Computed values

Task: estimate the DFT-r2SCAN result for Tl3P11 (Pbcn).
Answer: volume 27.4 Å³/atom

Task: estimate the MS2 result for BaZn$_2$Si$_2$O$_7$ (Cmcm).
Answer: computed band gap 3.65 eV

Q: What does DFT-r2SCAN give for RbPdAlF$_6$ (Pnma) (temperature: 300 K)?
A: The lattice thermal conductivity (a) is 0.76 W/(m K), the lattice thermal conductivity (b) is 1.7 W/(m K) and the lattice thermal conductivity (c) is 0.79 W/(m K).

Task: estimate the DFT-HSE06 result for Rb$_2$DyYS$_4$ (P2/m) (remark: 4f levels left out).
Answer: computed least direct gap 3.22 eV

Task: estimate the r2SCAN+rVV10 result for rhombohedral K3Y3USe8 (R-3m).
Answer: electron density of states mass 7.8 m_e, effective density of conduction states at 300 K 5.5e+20 per cm³, distance to the next conduction band of its spin 0.06 eV, hole mass 13 m_e, hole density of states mass 9.4 m_e and effective density of valence states at 300 K 7.2e+20 per cm³

Task: estimate the DFT-r2SCAN result for Nb2CuP (P21/m).
Answer: unscreened plasma energy of free electrons 2.57 eV, least unscreened plasma energy over polarisations 2.25 eV, lowest plasmon 19.62 eV, sunlight absorbed by an opaque piece 44 %, daylight through a 10 nm film 21 % and width of hyperbolic range 0.00 eV

Q: What does DFT-HSE06 give for Ba$_4$GaIr$_2$O$_{10}$ (Cmc2$_1$)?
A: The computed band gap is 1.26 eV.

Q: What does DFT (LDA) give for Sc$_2$ZrZn (P4mm)?
A: The computed band gap is 0.00 eV.

Q: What does DFT-r2SCAN give for PbMg(BO$_3$)$_2$ (R-3)?
A: The field gradient Vzz (Pb) is -5.74 ×10²¹ V/m², the field gradient's asymmetry (Pb) is 0.00, the field gradient Vzz (Mg) is -0.56 ×10²¹ V/m², the field gradient's asymmetry (Mg) is 0.00, the quadrupole coupling size (Mg) is 2.69 MHz and the highest NQR line (Mg) is 0.807 MHz.

Q: What does DFT-HSE06 give for Co2NiAl2 (R3m)?
A: The computed band gap is 0.00 eV.

Q: What does DFT-r2SCAN give for Hf3BN2 (Cmcm)?
A: The mean linear thermal expansion at 300 K in the full quasi-harmonic approximation by r2SCAN is 6.3 10⁻⁶/K and the share of the positive part of the expansion at 300 K that modes with a negative Grüneisen parameter cancel, by r2SCAN is 0.00 %.

Task: estimate the r2SCAN+U result for the (100) surface of Ba2CoMoO6 (Fm-3m) (ending in half a plane of Ba over O).
Answer: surface energy 1.18 J/m2

Q: What does DFT-HSE06 give for a Be substitutional on La in amorphous La$_{40}$O$_{60}$ (mean across sites) (remark: this method missed its lab check; a learned potential made the glass; only 1 of 6 sites gave a value)?
A: The vertical level above valence band (charge -1 to 0) is -0.18 eV and the vertical level below conduction band (charge -1 to 0) is 4.81 eV.

Task: estimate the r2SCAN+rVV10 result for Pm-3m SrTiO3(110) on Fm-3m Rb2SnCl6(110).
Answer: work of separation 0.401 J/m², shortest distance across 2.74 Å and interface dipole 0.751 eV

Q: What does r2SCAN and HSE06 give for GdTa$_3$O$_9$ (P2$_1$/m) (remark: has imaginary modes)?
A: The electronic permittivity is 4.55, the refractive index is 2.13, the birefringence is 0.102, the reflectance below the gap is 0.131, the electronic polarisability is 21.1 Å³ per formula unit and the highest polar longitudinal frequency is 954 cm-1.

Task: estimate the DFT-r2SCAN result for Lu3InO (Pm-3m).
Answer: density 10.92 g/cm³, energy above competing phases 92 meV/atom, cohesive energy 5.09 eV/atom and states at Fermi level 0.64 per eV per atom

Task: estimate the r2SCAN+rVV10 with HSE06 band edges result for zirconium(0001) deposited on potassium bromide (110).
Answer: electron barrier 0.84 eV

Task: estimate the r2SCAN+rVV10 result for ordered HfSe$_{1.5}$S$_{0.5}$ (P-3m1) (temperature: 300 K).
Answer: median speed (heat carriers along the best direction) 2.2 km/s and median lifetime (heat carriers along the best direction) 30 ps

Q: What does DFT (LDA) give for NbFe$_2$ (Fd-3m)?
A: The density of states within about 0.2 eV of the Fermi level is 1.638 states/eV per atom, the spin polarisation near the Fermi level is -8.94 % and the largest spin moment on one atom is 1.156 μB.

Task: estimate the r2SCAN + SOC result for holes in the valence band of BaTiO$_3$ (C222$_1$).
Answer: Seebeck coefficient at 600 K (doping 1e+18 per cm³) 734 μV/K, Seebeck coefficient at 600 K (doping 1e+19 per cm³) 536 μV/K, Seebeck coefficient at 600 K (doping 1e+20 per cm³) 342 μV/K and Seebeck coefficient at 600 K (doping 1e+21 per cm³) 177 μV/K

Task: estimate the HSE06 + SOC result for Bi$_3$AsS$_3$ (P2$_1$/m).
Answer: undoped carriers of each sign (300 K) 1.2e+18 per cm³, undoped carriers of each sign (600 K) 7.9e+18 per cm³ and undoped carriers of each sign (900 K) 2.4e+19 per cm³

Task: estimate the r2SCAN+rVV10 result for Ga$_4$SnTe$_7$ (Pc).
Answer: energy of formation -0.36 eV/atom

Task: estimate the DFT-r2SCAN result for ordered Cd$_{0.5}$Hg$_{0.5}$S (Pna2$_1$) (biaxial ε$_∥$ = -0.75%, (001) plane).
Answer: mean electron mass 0.09 m_e

Q: What does PET-OMAD-S (machine-learned potential) give for KNbO3 (R-3)?
A: The volume is 15.0 Å³/atom.
Experiment gives KNbO3 (P4mm) a volume of 12.98 Å³/atom (diffraction).

Q: What does rSCAN give for ZrAlGe (P-62m)?
A: The density of states within about 0.2 eV of the Fermi level is 0.609 states/eV per atom.

Task: estimate the r2SCAN+U result for FeNpO4 (P21/c).
Answer: energy above hull 140 meV/atom and density 7.63 g/cm³

Task: estimate the r2SCAN+rVV10 shifted to the HSE06 gap result for BaYAgS$_3$ (C2/m).
Answer: computed onset above band gap 0.80 eV, onset of direct absorption at 10 per μm 3.52 eV, direct absorption at 589 nm 0.34 per μm and efficiency of an ideal solar cell 0.5 μm thick by direct absorption 10.6 %

Task: estimate the r2SCAN+rVV10 result for Li$_2$AgPuCl$_8$ (P-1).
Answer: nearest neighbours (Li–Cl) 2.45 Å, nearest neighbours (Ag–Cl) 2.47 Å and nearest neighbours (Pu–Cl) 2.57 Å

Q: What does r2SCAN+rVV10 give for SrSn$_2$As$_2$ (R-3m)?
A: The colour CIELAB (L*) is 74, the colour CIELAB (a*) is 1, the colour CIELAB (b*) is -8 and the colour CIELAB (C*) is 8.

Task: estimate the DFT-r2SCAN result for ordered Ge$_{0.5}$Si$_{0.5}$O$_2$ (P3$_1$21).
Answer: specific heat at 300 K 0.588 J/(g K)

Task: estimate the DFT-r2SCAN result for UIrB3 (P63/mmc).
Answer: electrons per atom (filled shells, U 6d) 2.8, band centre from the Fermi level (filled shells, U 6d) -4.65 eV, electrons per atom (filled shells, U 5f) 2.8, band centre from the Fermi level (filled shells, U 5f) -1.19 eV, electrons per atom (filled shells, Ir 5d) 7.6 and band centre from the Fermi level (filled shells, Ir 5d) -4.15 eV

Q: What does r2SCAN+D3(BJ) give for ZrSSe (P3m1)?
A: The volume is 24.1 Å³/atom.